Computed values

PBE0 gives Tl₂TeBr₆ [P4/mnc] (lattice parameters and atomic positions from r2SCAN+rVV10) a theoretical Eg of 3.28 eV. Experiment gives Tl2TeBr6 (P4/mnc) an optical gap of 2.06 eV (optical).

PBEsol+DMFT predicts that TcPt₃O₆ [Cmmm] ((010) plane strained biaxially by +3%, remaining dimensions unchanged) has a maximum long-time d-shell magnetic moment in the paramagnetic phase of 0.046 μB, a maximum equal-time d-shell moment of 1.123 μB and a mass enhancement factor of 1.019.

r²SCAN+rVV10 with HSE06 band edges predicts that a Hf vacancy in HfS₂ [R3̄m] (remark: further charges may be stable) has a (0/2+) transition level above the valence band of 0.45 eV, a (0/2+) transition level below the conduction band of 1.33 eV, a (4-/2-) transition level above the valence band of 1.36 eV and a (4-/2-) transition level below the conduction band of 0.41 eV.

r²SCAN+rVV10 gives single-layer zirconium trisulfide supported on zirconium silicon telluride an unrelaxed W_sep of 0.289 J/m2, a monolayer–substrate separation of 3.42 Å, a contact work function of 4.91 eV and a change in vacuum level upon adsorption of the 2D material of -0.0130 eV.

PBEsol gives W substituting for Mo (site 2 of 4) in a sheet of TiMo4S8Se2 (1 in 8) an a-axis length of 3.187 Å, a unit-cell edge length b of 13.97 Å, a thickness between the outermost atoms of 3.324 Å, a mean dopant–neighbour distance over the 6 closest atoms of 2.399 Å and a change in the in-plane area per atom of 0.040 %.

r²SCAN+rVV10 predicts that Y₆As₅ [C2/m] has a L* value of 67, an a* value of -3, a yellowness (b*) of 3 and a chroma (C*ab) of 4.

r2SCAN predicts that the 119Sn Mössbauer spectrum of Mg₈Sn₄Bi [Pm3̄m] has a mean IS (vs. CaSnO₃ or SnO₂) of 1.97 mm/s.

r2SCAN predicts that AgZnPO4 [P21/c] has a Raman shift Δν̃ of the most intense peak of 962 cm-1, a percent area of the most intense Raman band of 32, a scattering efficiency of the strongest Raman-active phonon of 67 ×10⁻⁹ per cm per sr, a Raman scattering efficiency integrated over the whole spectrum of 210 ×10⁻⁹ per cm per sr and an orientationally averaged clamped-ion permittivity of 2.95.

r2SCAN predicts that lithium niobite (LiNbO₂) has a static dielectric constant of 14.8.

r²SCAN shifted to the HSE06 gap gives CuInSeS [I2₁2₁2₁] a theoretical E_onset − Eg of 0.03 eV, an optical absorption edge at 10 μm⁻¹ (direct transitions only) of 2.20 eV, an α at 589 nm (direct transitions only) of 9.2 per μm and a theoretical maximum power conversion efficiency of a 0.5 μm thick solar cell from direct absorption of 30.3 %.

r2SCAN predicts that Y(SeO4)F [C2/m] has a √⟨u²⟩ per Cartesian component for Y at 0 K of 0.037 Å, a √⟨u²⟩ per Cartesian component for Se at 0 K of 0.035 Å, a √⟨u²⟩ per Cartesian component for O at 0 K of 0.065 Å and a √⟨u²⟩ per Cartesian component for F at 0 K of 0.068 Å.

r2SCAN gives a (100)-oriented Fe₃S surface [I4̄] (8.9 Å thick layer) an electronic DOS in a window of about ±0.2 eV centered on the Fermi energy of 0.691 states/eV per atom, a DOS spin polarization near EF of -37.97 % and a largest on-site spin moment of 2.857 μB.

r²SCAN+rVV10 predicts that Cs₃Dy₃HfS₈ [R3̄m] has a mh (∥ ab) of 0.60 mₑ and a m*h,∥c of 13 mₑ.

HSE06 with r²SCAN's spin-orbit shift predicts that a cadmium bromide/bismuth telluroiodide heterobilayer has a theoretical Eg(BiTeI) of 1.17 eV and a theoretical Eg(CdBr₂) of 4.38 eV.

r²SCAN+rVV10 shifted to the HSE06 gap gives Cr₂Se₃S [P3m1] a refractive index extrapolated to infinite wavelength of 4.63, a high-frequency dielectric constant of 21.5, a n at 589 nm of 4.10, a zero-frequency electronic birefringence Δn(0) of 2.043, a 589 nm birefringence of 0.614 and an optical absorption edge at 1 μm⁻¹ (direct transitions only) of 0.56 eV.

HSE06 gives Sc₄ZrN₄ [I4/m] a theoretical Eg of 0.00 eV.

r2SCAN gives Hf₄CuInC₂ [P6̄m2] an unsigned quadrupole coupling constant (QCC) of In of 462 MHz, a highest ν_NQR(In) of 76.9 MHz, a Vzz(C) of 0.22 ×10²¹ V/m² and a ηQ(C) of 0.00.

r2SCAN gives YGa2 on β-Ga2O3(100) a γ_int of -2.37 J/m2.

r²SCAN+rVV10 and r²SCAN gives In₂SnTe₄ [I4̄] an electron polaron coupling constant α of 0.662, a polaronic binding energy of a conduction electron of 9.4 meV, an electron polaron effective mass of 0.33 mₑ, a Fröhlich coupling constant α for holes of 0.853, a h⁺ polaron binding energy of 12 meV and a polaron mass for holes of 0.47 mₑ.

r2SCAN gives W₆Mo₅Fe [P1̄] a mean atoms-in-molecules (AIM) basin volume for W of 16.5 Å3, a mean atoms-in-molecules (AIM) basin volume for Mo of 15.1 Å3 and a mean atoms-in-molecules (AIM) basin volume for Fe of 12.1 Å3.

r2SCAN gives Li6Sr3Nb2O11 [Pmma] (at 300 K) a lattice thermal conductivity (kL) of 2.3 W/m-K, an isotopically pure lattice thermal conductivity of 2.3 W/m-K, a phonon thermal conductivity for a grain size of 100 nm of 2.0 W/m-K, a thermal diffusivity of the lattice of 0.84 mm²/s, a CV/V of 2.76 MJ/(m³ K) and a heat-capacity-weighted mean anharmonic linewidth relative to frequency (%) of 4.9.

r2SCAN gives Y₄CoPd₃ [P4/mmm] a theoretical Eg of 0.00 eV.

HSE06 predicts that C18H14N2O5 [Cmc21] has a theoretical Eg of 3.48 eV.

r²SCAN+rVV10 predicts that Ba₂GeBi₂ [P2₁/c] has an electron DOS mass mde of 0.90 mₑ, a conduction band effective density of states Nc at 300 K of 2.1e+19 per cm³, an E_CB2 − E_CB1 of 0.31 eV, a hole effective mass of 0.43 mₑ, a valence-band density-of-states effective mass of 0.46 mₑ and a valence band effective density of states Nv at 300 K of 7.7e+18 per cm³.

MS2 predicts that Fe₂CoGa [F4̄3m] has an atomic volume of 11.4 Å3/atom. Experiment gives Fe2CoGa (Fm-3m) a volume of 11.99 Å³/atom (diffraction).

r²SCAN+rVV10 gives Ba₅InSe₆ [C2/m] a hole effective mass at 6° from [101̄] of 7.7 mₑ, a hole effective mass at 6° from [101] of 10 mₑ and a hole effective mass along the b axis of 12 mₑ.

PBEsol+DMFT at 600 K with a fixed double counting, paramagnetic predicts that SrNi₄CuSi₃ [Cmcm] (double counting: fixed, bands: pbesol, kelvin: 600) has a paramagnetic DMFT band gap of 0.0 eV, a mass renormalisation factor within DMFT of 1.18, a coefficient of the T-linear electronic heat capacity per formula unit in DMFT of 10.6 mJ/(mol K²), a largest PM-state long-lived site magnetic moment along one axis calculated with DMFT of 0.04 μB and a max. local √⟨m_z²⟩ (DMFT) of 0.98 μB.

r2SCAN gives LaCu3Ge [Cm] an electronic DOS in a window of about ±0.2 eV centered on the Fermi energy of 0.547 states/eV per atom.

r2SCAN gives CsInTe2 [I-42d] a net magnetization of 0.00 μ_B/atom.

r2SCAN predicts that TiTa₃Nb₂ [Cmmm] has an enthalpy of formation of 0.04 eV atom⁻¹.

r²SCAN+U predicts that Mg₁₄FeVO₁₆ [Pmmm] has an enthalpy of formation of -2.88 eV atom⁻¹.

r2SCAN predicts that Rh₂S₃ [R3̄c] has an electron polaron coupling constant α of 0.049, a polaronic binding energy of a conduction electron of 2.0 meV, an electron polaron effective mass of 1.3 mₑ, a Fröhlich coupling constant α for holes of 0.032, a h⁺ polaron binding energy of 1.3 meV and a polaron mass for holes of 0.64 mₑ.